Computed values

When orthorhombic Zr2B3 [Cmcm] is calculated with DFT-r2SCAN, the formation energy is -0.94 eV atom⁻¹.

We ran DFT-r2SCAN on In2TiSe5 [C2/m] and found that its formation energy is -0.84 eV atom⁻¹.

When triclinic C12H16FeN6O2S2 [P-1] is calculated with r²SCAN+rVV10, the formation energy is -0.17 eV atom⁻¹.

We ran RPA@r²SCAN on tetragonal Sc2Ag [I4/mmm] and found that its formation energy is -0.13 eV atom⁻¹.

When SrTaSO7 [P-1] is calculated with DFT-r2SCAN, the formation energy is -2.46 eV atom⁻¹.

We ran r²SCAN-L on hexagonal Co2Ge [P-62m] (remark: doubtful: it includes the strain energy of another functional's geometry) and found that its formation energy is 0.01 eV atom⁻¹.

When tetragonal Hg2SeTe [I-42m] is calculated with TM (remark: doubtful: it includes the strain energy of another functional's geometry), the formation energy is -0.09 eV atom⁻¹.

When Co4As3P [Pm] is calculated with DFT-r2SCAN, the formation energy is -0.26 eV atom⁻¹.

When tetragonal ZrSnO4 [I41md] is calculated with r²SCAN+rVV10 (remark: doubtful: it includes the strain energy of another functional's geometry), the formation energy is -2.85 eV atom⁻¹.

When C4H6CoN14 [P-1] is calculated with r²SCAN+rVV10, the formation energy is 0.22 eV atom⁻¹.

In the lab, CdS (F-43m) shows a formation enthalpy of -147.6 kJ/mol, or -0.7651 eV/atom (powder, 298 K, oxide melt drop solution calorimetry). We ran r²SCAN+rVV10 on zinc-blende CdS [F-43m] and found that its formation energy is -0.78 eV atom⁻¹.

We ran PET-MAD-S 1.6 (machine-learned potential) on Cd6S5Se [Pmm2] and found that its formation energy is -0.82 eV atom⁻¹.

We ran r²SCAN+rVV10 on triclinic CuC10N2H6I4Br2 [P-1] and found that its formation energy is 0.06 eV atom⁻¹.

When hexagonal TiNiGa [P63/mmc] is calculated with DFT-r2SCAN, the formation energy is -0.55 eV atom⁻¹.

Measurements on Zn3N2 (cubic, Ia-3) find a formation enthalpy of -22.6 kJ/mol, or -0.0468 eV/atom (298 K). We ran DFT-HSE06 on hexagonal Zn3N2 [P63/mmc] and found that its formation energy is 0.08 eV atom⁻¹.

We ran r²SCAN+D3(BJ) on LuScS2BrCl [Pmm2] and found that its formation energy is -2.38 eV atom⁻¹.

When rhombohedral YScN2 [R-3m] is calculated with PET-MAD-S 1.6+D3(BJ) (machine-learned potential), the formation energy is -2.14 eV atom⁻¹.

When orthorhombic Gd3YV4O16 [C222] is calculated with r²SCAN+U, the formation energy is -3.19 eV atom⁻¹.

We ran DFT-r2SCAN on orthorhombic Sc6SbSe4 [Cmcm] and found that its formation energy is -1.54 eV atom⁻¹.

When monoclinic BaPbC4N4S4 [C2] is calculated with DFT-PBEsol, the formation energy is -0.17 eV atom⁻¹.

When monoclinic Cm(HF)(BF4)2F [P21/m] is calculated with DFT-r2SCAN, the formation energy is -3.22 eV atom⁻¹.

We ran DFT-r2SCAN on PtCuSi [F-43m] and found that its formation energy is -0.40 eV atom⁻¹.

We ran DFT-r2SCAN on orthorhombic Sc2Pt3Cu3 [Pmmm] and found that its formation energy is -0.73 eV atom⁻¹.

We ran WC on tetragonal Ca3HfTiO7 [I4mm] (remark: doubtful: it includes the strain energy of another functional's geometry) and found that its formation energy is -3.33 eV atom⁻¹.